Simulation summary

Within r2SCAN, Mg2Pd8Sb (space group C2/m) is found to have a N(E_F) of 0.36 per eV per atom.

Within r2SCAN, Ti16Ru15Te (space group Fm-3m) is found to have a modulus of elasticity in shear of 98 GPa and a Young's modulus (Y) of 255 GPa.

Ba2BiTaO6 (space group C2/m) (+1.5% biaxial strain in the (010) plane) was studied in HSE06, where its computed band gap equals 3.5 eV. As measured, Ba2BiTaO6 (R-3) has a band gap of 3.2 eV (film, 40 nm, optical absorption).

Within r2SCAN+rVV10, Ba2MgP2 (space group Cmc2_1) (at 600 K) is found to have an upper cut-off frequency enclosing 50% of the integrated spectral thermal conductivity κ(ω) of 43 1/cm and an upper cut-off frequency enclosing 90% of the integrated spectral thermal conductivity κ(ω) of 166 1/cm.